PBE predicts that orthorhombic SbSBr (Pnma) has a net magnetization of 0.00 μ_B/atom.
r²SCAN gives hexagonal Y3CoIr2Sn3 (P-62m) a net magnetization of 0.00 μ_B/atom.
r2SCAN+rVV10 predicts that hexagonal AuScO2 (P6_3/mmc) has a net magnetization of 0.00 μ_B/atom.
r2SCAN+rVV10 predicts that orthorhombic K2GeO3 (Cmc2_1) has a net magnetization of 0.00 μ_B/atom.
r2SCAN+U gives orthorhombic NiTcO3 (Pnna) a net magnetization of 0.00 μ_B/atom.
r²SCAN gives tetragonal Y2CoIn8 (P4/mmm) (remark: the magnetic order is undecided) a net magnetization of 0.00 μ_B/atom.
PBE gives rhombohedral ZrBH (R-3m) a net magnetization of 0.00 μ_B/atom.
r²SCAN predicts that CaBe2N2 (P-3m1) has a net magnetization of 0.00 μ_B/atom.
r²SCAN gives tetragonal ZrAsS (P4/nmm) a net magnetization of 0.00 μ_B/atom.
r2SCAN+rVV10 predicts that PbGeTeO6 (P312) has a net magnetization of 0.00 μ_B/atom.
optB86b-vdW predicts that β-TeI has a net magnetization of 0.00 μ_B/atom.
r2SCAN+U gives Li2NiCrO4 (P2/m) a net magnetization of 0.50 μ_B/atom.
r²SCAN gives hexagonal ThNi2Si (P6_3/mmc) a net magnetization of 0.00 μ_B/atom.
r²SCAN predicts that Ca2SnGe2 (P4/mbm) has a net magnetization of 0.00 μ_B/atom.
r²SCAN predicts that Sr2ZrTeO6 (R-3) has a net magnetization of 0.00 μ_B/atom.
r²SCAN gives tetragonal NaTiSb (P4/nmm) a net magnetization of 0.00 μ_B/atom.
r²SCAN gives Sr2EuWO6 (P21/c) a net magnetization of 0.70 μ_B/atom.
r²SCAN predicts that rhombohedral KCoAsO4 (R-3) (remark: the magnetic order is undecided) has a net magnetization of 0.43 μ_B/atom. As measured, it has a saturation moment per atom of 0.3143 μB (powder, in a saturating field, 2 K, SQUID magnetisation).
r2SCAN+rVV10 predicts that CsScIn4Te8 (C2/m) has a net magnetization of 0.00 μ_B/atom.
r2SCAN+rVV10 gives rhombohedral Ba2AuN (R-3m) a net magnetization of 0.00 μ_B/atom.
r2SCAN+rVV10 gives tetragonal Cs2BiCl4F (P4/mmm) a net magnetization of 0.00 μ_B/atom.
r²SCAN gives rhombohedral RbIO3 (R3m) a net magnetization of 0.00 μ_B/atom.
r²SCAN gives ZnMnO3 (R3c) a net magnetization of 0.00 μ_B/atom.
r²SCAN gives hexagonal Sr2In (P6_3/mmc) a net magnetization of 0.25 μ_B/atom.
PBE predicts that tetragonal BaAl4 (I4/mmm) has a net magnetization of 0.00 μ_B/atom.
r2SCAN+rVV10 predicts that cubic ordered Cs0.5K0.5Au (Fm-3m) has a net magnetization of 0.00 μ_B/atom.
r²SCAN gives cubic LiMg (Fd-3m) a net magnetization of 0.00 μ_B/atom.
r²SCAN predicts that Na2LiCu3N2 (C2/m) has a net magnetization of 0.00 μ_B/atom.
PBEsol gives Ba2HgTe (Fm-3m) a net magnetization of 0.00 μ_B/atom.
r2SCAN+rVV10 predicts that Cs3Ag4C16F7 (Pm) has a net magnetization of 0.00 μ_B/atom.
r2SCAN+rVV10 gives monoclinic KNi2AlO6 (Cm) a net magnetization of 0.00 μ_B/atom.
r²SCAN gives orthorhombic Pd6PtHg2Tl (Cmmm) a net magnetization of 0.00 μ_B/atom.